Formula; Space group; System; Method; Remark; Result; measured
scandium sesquisulfide; No. 167; -; DD-r²SCANH; -; "computed widest gap in the density of states around EF 2.761 eV; computed HOMO-LUMO gap 2.761 eV"; Sc2S3 (Fddd): band gap = 2.53 eV (powder, diffuse reflection spectroscopy)
molybdenum(IV) oxide; No. 136; same cell size and shape as VO2; PBEsol+SOC; -; N(E) within ~0.2 eV of EF 0.541 states/eV per atom; -
ordered Sn0.5Si0.5F3; No. 15; -; r2SCAN; -; "G-modulus 20.5 GPa; E 49.4 GPa; Poisson's ratio σ 0.20; density ρ 4.24 g cm⁻³; modulus of hydrostatic compression 27.1 GPa; universal anisotropy index A^U 1.9"; -
Fe2O3; Pna21; (120) surface, ending in O (out of Fe2O4) over half a plane of O, half a plane of Fe2O2, half a plane of Fe4O4, half a plane of Fe2O2, half a plane of O, Fe, Fe2O3 (out of Fe2O4) and O; r²SCAN+U; -; specific surface energy 1.25 J/m²; Fe2O3 (R-3c): mean surface energy = 1.357 J/m²
Mo2IrAg2Pt3; No. 25; -; MS0; -; N(E) within ~0.2 eV of EF 0.910 states/eV per atom; -
MgCd4Te5; I-4m2; -; HSE06 with spin–orbit coupling; -; intrinsic conductivity per unit relaxation time (σ/τ) at T = 900 K 0.00025 ×10¹⁸ per Ω m s; -
Rh4Ni3PtGe4; No. 215; -; PET-OMat-S (machine-learned potential); -; K0 160 GPa; -
cadmium diphosphate; No. 12; -; r2SCAN; -; K0 121 GPa; -
Ta5Mo4Zn; No. 123; -; r2SCAN; -; worst-axis resistivity scaling figure of merit ρ0 × λ 24.3 ×10⁻¹⁶ Ω m²; -
Ca3Au2; P4/mbm; -; r2SCAN; -; K0 46 GPa; -
Cr4OF11; No. 3; -; r²SCAN+U; -; "density of states effective mass for electrons 4.0 m₀; electron effective density of states (Nc) at 300 K 2e+20 cm⁻³; ΔE to next CB (same spin) 1.42 eV; energy separation to the opposite-spin conduction band minimum 2.33 eV; hole effective mass 13 m₀; hole DOS mass mdh 15 m₀"; -
Ca6AsN2I3; No. 12; -; r²SCAN+rVV10; -; "E above hull 34 meV per atom; atomisation energy per atom 4.00 eV atom⁻¹; density ρ 4.02 g cm⁻³; ΔEf with SOC -1.463 eV atom⁻¹"; -
MgRhF6; No. 12; -; r²SCAN+rVV10 shifted to the HSE06 gap; -; "computed absorption onset relative to the band gap 0.00 eV; lowest photon energy with direct absorption coefficient α_dir ≥ 10 μm⁻¹ 2.20 eV; α_dir(589 nm) 0.00 per μm; theoretical maximum power conversion efficiency of a 0.5 μm thick solar cell from direct absorption 11.4 %"; -
rhombohedral bismuth iodide; -; point defect Ni(Bi), host decomposition products as atomic reservoirs; r²SCAN+rVV10 with HSE06 band edges; -; "defect formation energy ΔHD,q (q = +1, EF = EV) 1.63 eV; defect formation energy ΔHD,q (q = 0, EF = EV) 2.01 eV; defect formation energy ΔHD,q (q = -1, EF = EV) 2.66 eV; defect formation energy ΔHD,q (q = -2, EF = EV) 5.27 eV; defect formation energy ΔHD,q (q = -3, EF = EV) 8.12 eV"; -
Y2BeO4; Pnma; -; r2SCAN; -; "lattice thermal conductivity κa at 300 K from r2SCAN BTE calculations 3.36 W m⁻¹ K⁻¹; b-axis κl at T = 300 K obtained by solving the BTE with the r²SCAN functional 5.78 W m⁻¹ K⁻¹; c-axis κ_lat at 300 K from first-principles Boltzmann transport (r²SCAN) 3.87 W m⁻¹ K⁻¹; phonon MFP at 50% of cumulative κL at 300 K from the Boltzmann transport equation with r2SCAN 28.4 nm; isotopically pure average lattice thermal conductivity at 300 K (r2SCAN, BTE) 4.34 W m⁻¹ K⁻¹; 4ph scattering rate Γ_4ph normalised by the total rate for heat-carrying modes at 300 K (BTE with r2SCAN force constants) 13.7 %"; -
amorphous Hf78Al22 oxide; -; -; r²SCAN with HSE06's shift; a learned potential made the glass; "computed optical band gap (Tauc) 5.493 eV; refractive index at 633 nm 2.030"; -